Simulation summary

We ran r2SCAN on alpha-tricalcium dinitride (at 600 K) and found that its 90% quantile of the κ_L-weighted phonon frequency distribution is 155 1/cm. When SnCoHfLi (F4̄3m) is calculated with r2SCAN, the average atomic basin volume of lithium from Bader analysis is 3.0 Å3, the average atomic basin volume of hafnium from Bader analysis is 15.7 Å3, the average atomic basin volume of cobalt from Bader analysis is 17.8 Å3 and the average atomic basin volume of tin from Bader analysis is 23.7 Å3. Experimentally, SrAl2O4 (P21) has an optical gap of 6.5 eV (onset of fundamental absorption in VUV spectra). We ran r2SCANh on SrAl2O4 (P21) and found that its calculated min. direct gap is 5.88 eV. We ran HSE06 on NbTiLa₂O₃N₃ (P2₁) and found that its calculated min. direct gap is 2.27 eV, its calculated E_g^SOC is 2.22 eV, its density is 6.65 g/cm3 and its energy relative to competing phases is 17 meV per atom. When Bi₂La₄O (I4/mmm) is calculated with r2SCAN+rVV10, the magnetic moment is 0.43 μB/atom. When SnCrIn₂Br₆ (P1̄) is calculated with r2SCAN+U+rVV10, the E_above_hull is 52 meV per atom, the density is 4.68 g/cm3 and the formation energy per atom including spin-orbit coupling is -0.781 eV/atom. We ran r2SCAN+rVV10 on TaAuCu₂Te₄ (P3̄m1) and found that its E_form is -0.03 eV/atom. We ran r2SCAN+rVV10 on CsN₂H₅S₂O₆ (P2₁2₁2₁) and found that its nearest-neighbour bond length d(N–H) is 1.02 angstrom, its nearest-neighbour bond length d(S–O) is 1.44 angstrom and its nearest-neighbour bond length d(Cs–O) is 3.07 angstrom. When chalcopyrite magnesium germanium diphosphide is calculated with r2SCAN + spin-orbit coupling, the thermopower S (undoped, T = 900 K) is -222 uV/K. When C₂H₆TeSBr₄ (P1̄) is calculated with r2SCAN+rVV10, the principal EFG component V_zz at the Te site is 8.32 ×10²¹ V/m², the quadrupole asymmetry parameter for tellurium is 0.83, the principal EFG component V_zz at the S site is -15.9 ×10²¹ V/m², the quadrupole asymmetry parameter for sulfur is 0.84, the magnitude of e²qQ/h at the S site is 26.8 MHz and the maximum sulfur nuclear quadrupole resonance (NQR) frequency is 14.9 MHz. When D0a Ni₃Ta (at 600 K) is calculated with r2SCAN (remark: metallic, and in good metals electrons carry most of the heat; the lattice part leaves out scattering by electrons, so may be too high), the κ_L,a is 4.7 W/mK, the b-axis lattice thermal conductivity is 5.4 W/mK and the c-axis phonon thermal conductivity k_ph is 3.8 W/mK. When S(P) in ordered InAs₀.₂₅P₀.₇₅ (P4̄3m) is calculated with DD-RSH-CAM (remark: further charges may be stable), the ε(+/0) − E_v is 1.18 eV and the E_c − ε(+/0) is 0.00 eV.